According to PBEsol+DMFT, tetragonal TaNi3 has a Sommerfeld coefficient of 3.976 mJ/(mol K²). At the PBEsol+DMFT level, CoAl3 (No. 63) shows a Sommerfeld coefficient of 5.248 mJ/(mol K²). At the PBEsol+DMFT level, dimanganese boride (Mn2B) (No. 140) shows a Sommerfeld coefficient of 7.071 mJ/(mol K²). In experiments on Mn2B (phase not stated), the Sommerfeld coefficient is 13.761 mJ/(mol K²). According to PBEsol+DMFT, Mg4IrNiIn2 (No. 187) (at the lattice parameters of Mg4IrPtIn2) has a Sommerfeld coefficient of 11.456 mJ/(mol K²). At the PBEsol+DMFT level, CrRh (Amm2) shows a Sommerfeld coefficient of 5.312 mJ/(mol K²). According to PBEsol+DMFT, niobium diselenide (NbSe2) (No. 63) has a Sommerfeld coefficient of 9.186 mJ/(mol K²). Experiment gives NbSe2 (P63/mmc) a Sommerfeld coefficient of 19.08 mJ/(mol K²) (from 0.6 to 10 K, by relaxation calorimetry, on a single crystal). According to PBEsol+DMFT, a 2D sheet of Hf2VSnS8 (No. 10) (thickness 1 layer) has a Sommerfeld coefficient of 34.51 mJ/(mol K²). At the PBEsol+DMFT level, CoPt2Al4 (No. 166) (biaxially strained by +1.2% in the (0001) plane) shows a Sommerfeld coefficient of 3.024 mJ/(mol K²).